| crystal | space group | case | lab value | method | remark | result |
|---|---|---|---|---|---|---|
| orthorhombic Pb$_4$F$_7$I | #63 | neutral Pb vacancy (VPb) (11-fold site), 24 atoms/cell | - | hybrid DFT (HSE06) | doubtful: the cell's symmetry or starting geometry may have kept it from a lower structure | theoretical maximum gap around the Fermi energy 2.357 eV; theoretical energy of the lowest unoccupied state relative to the highest occupied state 1.421 eV |
| monoclinic W$_2$Mo$_2$Se$_5$Te$_3$ | #6 | neutral Se vacancy (VSe) (site 1 of 5), 24 atoms/cell | - | MS0 | - | theoretical maximum gap around the Fermi energy 0.640 eV; theoretical energy of the lowest unoccupied state relative to the highest occupied state 0.640 eV |
| orthorhombic Cs$_2$Li$_3$GaO$_4$ | #72 | - | - | evGW0@PBEsol | - | theoretical maximum gap around the Fermi energy 6.197 eV; theoretical energy of the lowest unoccupied state relative to the highest occupied state 6.197 eV |
| monoclinic ZrSnS$_2$Se$_2$ | #8 | - | - | hybrid DFT (HSE06) | - | theoretical maximum gap around the Fermi energy 0.620 eV; theoretical energy of the lowest unoccupied state relative to the highest occupied state 0.620 eV |
| rhombohedral Mg$_5$Ni$_3$O$_8$ | #166 | neutral Mg vacancy (VMg) (site 1 of 3), 32 atoms/cell | - | hybrid DFT (HSE06) | - | theoretical maximum gap around the Fermi energy 1.124 eV; total magnetic moment per cell 10 μB; max. atomic spin moment m$_s$ 1.700 μB |
| monoclinic MgSn$_3$Zn$_4$O$_8$ | #6 | - | - | r2SCAN+D3(BJ) | - | theoretical maximum gap around the Fermi energy 2.110 eV; theoretical energy of the lowest unoccupied state relative to the highest occupied state 2.110 eV |
| rhombohedral Cd$_3$Hg$_2$SeTe$_4$ | #160 | - | - | r2SCANh | - | theoretical maximum gap around the Fermi energy 0.524 eV; theoretical energy of the lowest unoccupied state relative to the highest occupied state 0.524 eV |
| α-PbO2-type titanium(IV) oxide | - | - | TiO2 (Pbcn): band gap 3.18 eV (powder, nanostructure, valence-loss EELS and UV-VIS diffuse reflectance) | RS-DDH | - | theoretical maximum gap around the Fermi energy 4.158 eV; theoretical energy of the lowest unoccupied state relative to the highest occupied state 4.158 eV |